When PbS(110) [Fm3̄m] on PbTiO₃(210) [P4mm], coincidence cell 3 is calculated with r²SCAN+rVV10, the shortest nearest-neighbor distance across the interface is 2.27 angstrom and the dipole-induced potential shift at the interface is -0.260 eV.
When CaLaTe2 in P4/mmm is calculated with r²SCAN+rVV10, the CIELAB lightness L* is 41, the CIE a* is 2, the CIELAB b* is -16 and the chroma in the CIE L*a*b* colour space is 16.
We ran r2SCAN on Sr₂BiCu₃O₆ in P4/mmm and found that its energy above the convex hull is 81 meV per atom, its atomization energy per atom is 4.44 eV atom⁻¹, its density is 6.55 g/cm3 and its DFT+SOC formation energy is -1.517 eV atom⁻¹.
We ran r2SCAN on Cu3In3O8 in P21/c (remark: without LO-TO splitting) and found that its highest phonon wavenumber at q = 0 (without LO–TO splitting) is 648 cm-1.
We ran r²SCAN+rVV10 on SrSbS2F in P-1 and found that its electron effective mass is 0.41 m_e.
We ran r2SCAN on La4FeSn8 in Pmm2 and found that its DOS at EF is 0.40 per eV per atom.
When the neutral Nb vacancy in Nb₂B₃ in Cmcm (site 4c at 0 0.07 0.25, Nb-rich) is calculated with r2SCAN, the formation energy of the unrelaxed defect is 2.78 eV and the total moment difference (final − initial) is 0.0 μB.
We ran r²SCAN+rVV10 on CrTe₂ in Cmce and found that its μ0M is 0.37 T and its spin polarization at EF is 30 %. As measured, CrTe2 (P-3m1) has a saturation moment per atom of 0.7 μB (magnetisation).
When AlPO4 in P6222 is calculated with r2SCAN, the density-of-states mass of conduction electrons is 0.54 m_e, the effective conduction band density of states (300 K) is 1e+19 cm⁻³, the ΔE to next CB is 1.10 eV, the effective mass (holes) is 5.2 m_e, the m*_DOS,h is 13 m_e and the effective density of states in the valence band at 300 K is 1.1e+21 cm⁻³.
We ran r²SCAN+rVV10 with HSE06 band edges on a MoTe₂/Bi₂Te₂Se heterobilayer (remark: unreliable, as it has next to no gap; this method failed a lab check: barrier for holes) and found that its VBO (Bi₂Te₂Se − MoTe₂) is -0.512 eV.
We ran r2SCAN on Li₂Ta₂O₃F₆ in P3₁21 and found that its G is 17.6 GPa, its Young's modulus of elasticity is 47.1 GPa, its Poisson's ratio is 0.34, its density is 4.70 g/cm3, its K is 47.4 GPa and its AU is 1.3.
We ran r²SCAN+rVV10 shifted to the HSE06 gap on Cs2TaI4Cl2 in C2/m and found that its calculated offset of the absorption onset above the band gap is 0.12 eV, its direct absorption onset at α = 10 μm⁻¹ is 2.53 eV, its direct contribution to the absorption coefficient at 589 nm is 0.065 per μm and its ideal solar cell efficiency for a 0.5 μm thick absorber with direct absorption only is 11.9 %.
We ran PBEsol on the PrRh₂Si₂(100) surface in I4/mmm (4.0 Å film) and found that its mean NN distance is 2.445 angstrom, its slab thickness between the outermost nuclei is 2.225 angstrom and its minimum interatomic distance is 2.321 angstrom.
When Ta5Ru6Ga in Immm is calculated with r2SCAN, the main component Vzz of the EFG tensor at Ga is -1.23 ×10²¹ V/m², the η of the EFG at Ga is 0.79, the magnitude of e²qQ/h at the Ga site is 5.07 MHz and the highest nuclear quadrupole resonance frequency of gallium is 2.79 MHz.
We ran r2SCAN on Rb₂PuF₇ in C2/c and found that its shortest Pu–F bond length is 2.12 angstrom and its shortest Rb–F bond length is 2.79 angstrom.
We ran r2SCAN on Fe₅Co₃ in Pmmm and found that its λ_dip (reflectance) is 470 nm and its R_min at the reflectivity dip is 52 %.
We ran r2SCAN on Ca₂GaSn₄ in I4/mmm and found that its DOS at EF is 0.52 per eV per atom.
When Na₂Cu₂Se₃ in C2/m is calculated with r2SCAN, the plasma frequency is 1.99 eV, the root-mean-square Fermi velocity is 2.40 ×10⁵ m/s, the ρ0λ product is 31.3 ×10⁻¹⁶ Ω m², the lowest plasma frequency ωp is 1.22 eV, the largest intraband plasma frequency is 2.83 eV and the ρ × λ (best axis) is 15.8 ×10⁻¹⁶ Ω m².
When holes in Sr₂MgAsP in Cmc2₁ is calculated with r²SCAN+SOC, the peak τ-scaled power factor σS²/τ at 600 K is 14 ×10¹⁰ W/(m K² s) and the peak τ-scaled power factor σS²/τ at 900 K is 25 ×10¹⁰ W/(m K² s).
We ran PBEsol on Ti4MoC5 in I4/m and found that its density is 5.84 g/cm3, its energy relative to the most stable decomposition products is 19 meV per atom and its DOS at the Fermi level is 0.29 per eV per atom.
We ran r2SCAN on Hf₄AlC₂ in Cmcm and found that its plasma frequency is 3.61 eV, its root-mean-square Fermi velocity is 4.53 ×10⁵ m/s, its ρ0λ product is 17.8 ×10⁻¹⁶ Ω m², its lowest plasma frequency ωp is 2.84 eV, its largest intraband plasma frequency is 4.73 eV and its ρ × λ (best axis) is 10.9 ×10⁻¹⁶ Ω m².
We ran PBEsol on Mo2TaV3C4 in P-3m1 (remark: without LO-TO splitting) and found that its highest phonon wavenumber at q = 0 (without LO–TO splitting) is 691 cm-1.
When Pm-3m FeCo(110) on P-3m1 Nd2O3(01-11) is calculated with r²SCAN+rVV10, the shortest nearest-neighbor distance across the interface is 1.90 angstrom and the dipole-induced potential shift at the interface is 1.90 eV.
We ran r2SCAN on Sr₂CoRh₂ in Immm and found that its ρλ figure of merit along the worst transport axis is 57.4 ×10⁻¹⁶ Ω m².